DFT results

compound & space group & case & method & remark & result & lab value \\
\hline
(001) CaCu2O4 surface & Pmna & outermost layer half a layer of O, subsurface Cu & r2SCAN & - & filled surface states above valence top 0.20 eV; tensile surface stress averaged over directions -0.2 N/m & - \\
Mn2PaTe6Tl3 & C2/m & - & r2SCAN+rVV10 & - & energy above hull 0.0 meV/atom; cohesive energy 3.60 eV/atom; density 7.57 g/cm³; formation energy with spin-orbit coupling -0.588 eV/atom & - \\
Y2Zn17 & R-3m & - & BEEF-vdW & - & density of states within about 0.4 eV of the Fermi level 0.264 states/eV per atom & - \\
(111) MgCu2-type erbium dialuminide surface & - & outermost layer Er, subsurface Al and, on the other side, outermost layer 3 Al, subsurface Er & r2SCAN & - & mean surface energy 1.43 J/m²; mean tensile surface stress averaged over directions 1.3 N/m & - \\
rocksalt niobium carbide & - & - & r2SCAN & - & work of adhesion to GaN(10−10) by r2SCAN 1.10 J/m²; energy of the interface with GaN(10−10) by r2SCAN 2.32 J/m²; wetting ratio with GaN(10−10) by r2SCAN 0.35 & - \\
CoHf2Ni & P4/mmm & - & r2SCAN & - & states at the Fermi level 0.71 per eV per atom & - \\
O2RbSm & R-3m & T = 600 K & r2SCAN & - & median speed (heat carriers along the best direction) 2.1 km/s; median lifetime (heat carriers along the best direction) 2.8 ps & - \\
Ni2Tm2Zr & P-1 & - & r2SCAN & - & density 9.09 g/cm³; energy above competing phases 38 meV/atom; states at Fermi level 0.86 per eV per atom & - \\
Ca3MgSe4 & P4/mmm & electrons & HSE06 with spin–orbit coupling & - & Seebeck coefficient at 600 K (doping 1e+18 per cm³) -526 μV/K; Seebeck coefficient at 600 K (doping 1e+19 per cm³) -330 μV/K; Seebeck coefficient at 600 K (doping 1e+20 per cm³) -153 μV/K; Seebeck coefficient at 600 K (doping 1e+21 per cm³) -64 μV/K & - \\
AlCoFe2In3O10 & P2/m & - & r2SCAN+U & - & magnetic moment 0.0 μB per atom & - \\
BaCuSe2TeY & Cmcm & - & r2SCAN & - & r2SCAN gap without the coupling 1.00 eV & - \\
LiMgO4V & Cmcm & under 10 GPa & PBEsol & - & lowest optical phonon at the zone centre (negative if imaginary) 102.9 cm⁻¹ & - \\
AgGaMg & P-6m2 & - & r2SCAN & - & interband ε2 (3 eV) 10; interband ε2 (5 eV) 2.3 & - \\
C4H4Ag2O4S & P2_1/c & - & r2SCAN+rVV10 & - & electrons per atom (filled shells, O 2p) 4.7; band centre from the valence band top (filled shells, O 2p) -4.34 eV; electrons per atom (filled shells, S 3p) 3.9; band centre from the valence band top (filled shells, S 3p) -4.12 eV & - \\
Ga3MgPt4 & R-3m & under 8 GPa & optPBE-vdW & - & density of states within about 0.2 eV of the Fermi level 0.288 states/eV per atom & - \\
FrRbK2OBr2 & I4mm & - & PBEsol & - & shear modulus (Hill average) 6.51 GPa; Young's modulus (Hill average) 16.99 GPa; elastic constant C11 33.95 GPa; elastic constant C12 9.50 GPa; elastic constant C13 5.92 GPa & - \\
CoNi2V3 & P4/mmm & - & r2SCAN & metallic, and in good metals electrons carry most of the heat & bulk over shear modulus 2.64; longitudinal sound speed 6.30 km/s; transverse sound speed 3.16 km/s; mean sound speed 3.55 km/s; Debye temperature 466 K; minimum lattice thermal conductivity 1.4 W/(m K) & - \\
In2O3(0001) (corundum type) covered by Ru(0001) & - & - & r2SCAN+rVV10 with HSE06 band edges & - & electron barrier -0.09 eV & - \\
Nd2Ta2O7Cl2 & C2/m & (40-1) surface, ending in Cl over O, from the bulk band edges & r2SCAN & 4f levels left out & surface ionization energy 7.4 eV & - \\
BaGeRuO6 & P312 & - & r2SCAN & without LO-TO splitting & highest zone-center phonon 720 cm⁻¹ & - \\
Mg4NiO5 & C2/m & - & r2SCAN+U & - & mean on site force constant (Mg) 191 N/m; mean on site force constant (Ni) 206 N/m; mean on site force constant (O) 198 N/m & - \\
N3OTi4 & Pm-3m & - & r2SCAN & - & phonon-limited resistivity at 300 K 28 μΩ cm & - \\
Ag3Br2F6Pu & C2/m & - & r2SCAN+U & - & volume 20 Å³ per atom & - \\
C14 Fe2Sc & P6_3/mmc & - & r2SCAN & - & volume 15 Å³ per atom & Fe2Sc (Fd-3m): volume 14.53 Å³/atom (diffraction) \\
BaGe3O9Zr & P-6c2 & - & r2SCAN & - & magnetic moment 0.0 μB per atom & - \\
Cu2Se2SnTe2Zn & C2 & - & HSE06 with spin–orbit coupling & - & undoped carriers of each sign (300 K) 2e+14 per cm³; undoped carriers of each sign (600 K) 1.2e+17 per cm³; undoped carriers of each sign (900 K) 1.6e+18 per cm³ & - \\
Sc2TiTaN4 & P2/m & - & r2SCAN & - & quadrupole coupling size (Ta) 293 MHz; highest NQR line (Ta) 57.4 MHz & - \\
MoNbW4 & C2/m & - & HSE06 & - & volume 16 Å³ per atom & - \\
Ca2F3LaO4 & Cmcm & - & r2SCAN & - & magnetic moment 0.0 μB per atom & - \\
NiO5Ti2 & Cmcm & - & GW (G0W0 from r2SCAN) & - & calculated band gap 2.6 eV & - \\
CaMoN3 & C2/m & - & HSE06 with spin–orbit coupling & - & undoped Seebeck coefficient (best conducting, 900 K) 170 μV/K; undoped Seebeck coefficient (second, 900 K) 167 μV/K; undoped Seebeck coefficient (third, 900 K) -675 μV/K & - \\
S6Sn2TaTl3 & C2/m & - & r2SCAN+rVV10 & - & electron mass (along a) 0.68 m_e; electron mass (along b) 0.75 m_e; electron mass (normal to the ab plane) 4.8 m_e & - \\